Simulation summary

orthorhombic La₃GdO₄Cl₄ (Pmm2)
functional: an estimate of Ce³⁺'s light (r²SCAN+U ΔSCF and a learned potential's force constants)
estimated Ce³⁺ Stokes shift: 0.67 eV
estimated spectral width of each of the two luminescence bands of trivalent cerium at 300 K: 324 meV

monoclinic Gd(C₂H₃O₂)₂(HCO₂)·2H₂O (P2₁/m)
functional: an estimate of Ce³⁺'s light (PBEsol ΔSCF and a learned potential's force constants)
estimated Ce³⁺ Stokes shift: 0.42 eV
estimated spectral width of each of the two luminescence bands of trivalent cerium at 300 K: 288 meV